Calculated properties

Task: estimate the PBEsol result for orthorhombic ZnSiN2 (space group Pna21).
Answer: calculated lowest direct bandgap 3.433 eV

Task: estimate the GFN1-xTB (tight binding) result for cubic BAs (space group F-43m) (+1.5% biaxial strain in the (001) plane).
Answer: electron effective mass 0.37 m0

Q: What does HSE06 give for RbCdZrF7 (space group Cmcm)?
A: The calculated min. direct gap is 7.54 eV.

Q: What does PBEsol give for NaPtSb (space group F-43m) (wavelength: 633, thickness: 10)?
A: The plasma energy (minimum over polarisation directions) is 6.16 eV, the second-highest principal plasma energy divided by the highest is 1, the optical reflectivity at a wavelength of 633 nm is 74 %, the localised surface plasmon Q factor (−ε_1/ε_2) for 633 nm light is 1.90, the CIELAB L* is 80 and the color coordinate a* is 8.

Task: estimate the PET-MAD-S 1.6+D3(BJ) (machine-learned potential) result for a two-dimensional (2D) nanosheet of BiSb₃Te₆ (space group Pm) (1-layer-thick film).
Answer: cleavage energy 0.35 J/m²

Task: estimate the PBE result for CaAu₂ (space group I4/mmm).
Answer: magnetization M 0.00 μ_B/atom

Task: estimate the r2SCAN+U result for NaFeF₄ (space group P2₁2₁2).
Answer: maximum local moment m_max 4.03 Bohr magnetons, spontaneous magnetization 0.00 T and energy of the lowest non-ferromagnetic order relative to the ferromagnetic state -52 meV per magnetic atom

Q: What does PBEsol give for B2 PdCu (space group Pm-3m) (+1% [110] uniaxial strain) (remark: without LO-TO splitting)?
A: The highest Γ-point phonon frequency is 226 1/cm.

Task: estimate the r2SCAN result for NaCuFe2O4 (space group P21).
Answer: E_f -1.45 eV/atom

Task: estimate the r2SCANh result for SrPbTi₂O₆ (space group P4mm).
Answer: magnetization M 0.00 μ_B/atom

Task: estimate the r2SCAN+rVV10 result for TlSbF₆ (space group R-3).
Answer: cell volume per atom 15.3 Å³ per atom

Q: What does a relaxation time of 10 fs in r2SCAN give for GaGe₂Te (space group R3m) (temperature: 300, doping: 20)?
A: The power factor S²σ at optimal electron doping at room temperature for a relaxation time of 10 fs is 4.0 μW/(cm K²) and the maximum p-type power factor at room temperature (τ = 10 fs) is 3.9 μW/(cm K²).

Q: What does r2SCAN give for Nb₂TcOs (space group Fm-3m)?
A: The r2SCAN electron-phonon resistivity at room temperature in the lowest-resistivity direction is 28.56 micro-ohm cm, the resistivity anisotropy ρ_max/ρ_min (r2SCAN) is 1, the phonon-limited resistivity at 77 K from the Ziman formula (r2SCAN) is 4.03 micro-ohm cm, the phonon-limited temperature coefficient of resistivity α (r2SCAN, 300 K) is 0.37 % per K, the Drude relaxation time at room temperature is 5.3 fs and the Drude plasma frequency calculated with r2SCAN is 5.68 eV.

Q: What does r2SCAN give for LuPd₂Sn (space group Fm-3m)?
A: The near-Fermi-level density of states (DOS, window half-width ≈ 0.2 eV) is 0.411 states/eV per atom and the average electron speed at the Fermi level is 6.118 10⁵ m/s.

Task: estimate the PET-MAD-S 1.6 (machine-learned potential) result for anatase TiO2 (space group I41/amd) (+4.5% biaxial strain in the (110) plane).
Answer: cell volume per atom 11.8 Å³ per atom
In the lab, unstrained TiO2 (I41/amd) shows a volume of 11.36 Å³/atom (diffraction).

Task: estimate the PBEsol result for hexagonal LaBr₃ (space group P6₃/m).
Answer: calculated lowest direct bandgap 3.221 eV
Measurements on LaBr3 (P63/m) find a band gap of 5.9 eV.

Task: estimate the HSE06 multiphonon and radiative capture coefficients in Shockley-Read-Hall statistics result for Li–O in 20 nm of Ga20In16N36.
Answer: common logarithm of the Shockley–Read–Hall recombination lifetime -8.16 s

Task: estimate the r2SCAN+rVV10 result for PbHo2S4 (space group Pnma) (remark: 4f moments left out).
Answer: magnetization M 0.00 μ_B/atom

Q: What does r2SCAN give for KCuAsO₄ (space group I-4)?
A: The crystallographic density D_x is 3.82 g cm⁻³, the formation energy ΔE_cp relative to the most competing phases is 11 meV/atom and the cohesive energy of the solid is 4.12 eV/atom.

Q: What does PET-OMAD-S (machine-learned potential) give for Heusler ZrNi₂Ga (space group Fm-3m)?
A: The lowest optical-branch frequency at the BZ center (negative for an imaginary mode) is 102.1 1/cm.

Task: estimate the r2SCAN result for HfZrN₂ (space group P4/nmm).
Answer: cell volume per atom 11.8 Å³ per atom

Task: estimate the r2SCAN+rVV10 result for GaTeI (space group Pnnm).
Answer: electron effective mass 0.41 m0

Task: estimate the LDA result for MgHg₂Te₃ (space group P3m1).
Answer: lowest optical-branch frequency at the BZ center (negative for an imaginary mode) 20.52 1/cm

Q: What does r2SCAN+rVV10 with independent particles and HSE06's gap, at 589 nm give for HgCdS₂ (space group Ibam) (gap: HSE06, wavelength: 589, thickness: 500)?
A: The refractive index n at 589 nm (below the direct band gap) is 2.68 and the birefringence at 589 nm (if below the direct band gap) is 0.514.